Hf2ON2 (No. 1) was studied in DFT-r2SCAN, where its hole effective mass mh* at 7° to the [110] axis equals 1.0 m0, its hole effective mass at 19° from the normal to the ab plane equals 2.2 m0 and its hole effective mass mh* at 14° to the [1−1−1] axis equals 6.7 m0.

Within DFT-r2SCAN, LaNbO3(TeO3) (No. 2) is found to have a hole effective mass at 9° from the normal to the ab plane of 2.0 m0, a mh at 31° to [100] of 27 m0 and an effective mass of holes at 31° to the b-axis of 38 m0.

Within r2SCAN+rVV10, Sn3(P2O7)2 (No. 2) is found to have a mh* (14° from c) of 1.7 m0, a hole effective mass mh* at 10° to the [110] axis of 3.8 m0 and a hole effective mass mh* at 21° to the [1−10] axis of 9.5 m0.

Within r2SCAN+U, MgNb4VO12 (No. 1) is found to have a mh* (6° from c) of 15 m0.

Gd10C4Cl17 (No. 2) was studied in r2SCAN+rVV10, where its hole effective mass mh* at 5° to the [101] axis equals 13 m0 and its hole effective mass mh* at 14° to the [1−1−1] axis equals 44 m0.

Rb2Au2PaTe4 (No. 12) was studied in r2SCAN+rVV10, where its hole mass along the b-axis equals 2.3 m0.

chalcopyrite copper gallium sulfide (No. 122) was studied in DFT-r2SCAN, where its effective mass of holes in the a–b plane equals 1.1 m0 and its effective mass of holes in the c direction equals 0.71 m0. In the lab, it shows a hole mass of 0.69 m_e (chalcopyrite) and a hole mass of 0.69 m_e (single crystal, Hall-effect analysis).

C10H24BrN2NaO5 (No. 5) was studied in r2SCAN+rVV10, where its hole mass along the b-axis equals 9.9 m0.